Calculated properties

Within DFT (r2SCAN), WRh2Al (space group P4/mmm) (-2% biaxial strain in the (100) plane) is found to have a length of lattice vector c of 6.836 angstrom, a volumetric mass density of 12.80 g/cm³, an average nearest-neighbor distance ⟨d$_{NN}$⟩ of 2.577 angstrom, a minimum first-shell coordination distance d$_{min}$ of W of 2.720 angstrom, a d$_{max}$ from W to its first coordination shell of 2.860 angstrom and a strain component in the direction normal to (100) of 1.333 %.
When unstrained NaVS2 (R3m) is measured, a = 3.346, c = 21.02 Å (diffraction). Within DFT (PBEsol), P3-NaVS$_2$ (-2% uniaxial strain along [11-20]) (remark: not the ground state) is found to have a length of lattice vector c of 19.88 angstrom, a volumetric mass density of 3.256 g/cm³, an average nearest-neighbor distance ⟨d$_{NN}$⟩ of 2.515 angstrom, a minimum first-shell coordination distance d$_{min}$ of S of 2.416 angstrom, a d$_{max}$ from S to its first coordination shell of 2.435 angstrom and a ⟨ε$_⊥$⟩ of 0.920 %.
Experimentally, unstrained Ni (Fm-3m) has a density of 8890 kg/m³, or 8.89 g/cm³ (298 K, 99.6% pure). Experimentally, unstrained Ni (hcp, P63/mmc) has a = 2.495, c = 4.048 Å (298 K). Within DFT (PBEsol), hcp Ni (-2% biaxial strain in the (10-10) plane) is found to have a length of lattice vector c of 3.940 angstrom, a volumetric mass density of 9.581 g/cm³, an average nearest-neighbor distance ⟨d$_{NN}$⟩ of 2.395 angstrom, a minimum first-shell coordination distance d$_{min}$ of Ni of 2.395 angstrom, a d$_{max}$ from Ni to its first coordination shell of 2.467 angstrom and a strain component in the direction normal to (10$\bar{1}$0) of 1.915 %.
Experimentally, unstrained LiMnAs (LiMnP type, P4/nmm) has a density of 4.02 g/cm³ (measured density). Experimentally, unstrained LiMnAs (tetragonal, P4/nmm) has a = 4.255, c = 6.164 Å (293 K, powder XRD). LiMnAs (space group P4/nmm) (+0.5% biaxial strain in the (100) plane) was studied in DFT (PBEsol), where its length of lattice vector c equals 6.069 angstrom, its volumetric mass density equals 4.510 g/cm³, its average nearest-neighbor distance ⟨d$_{NN}$⟩ equals 2.516 angstrom, its minimum first-shell coordination distance d$_{min}$ of Mn equals 2.471 angstrom, its d$_{max}$ from Mn to its first coordination shell equals 2.475 angstrom and its strain component in the direction normal to (100) equals -0.285 %.
Experimentally, GdAg2 (I4/mmm) has a = 3.728, c = 9.296 Å (MoSi2 type, X-ray diffraction). Within DFT (PBE), GdAg$_2$ (space group I4/mmm) is found to have a length of lattice vector c of 9.390 angstrom.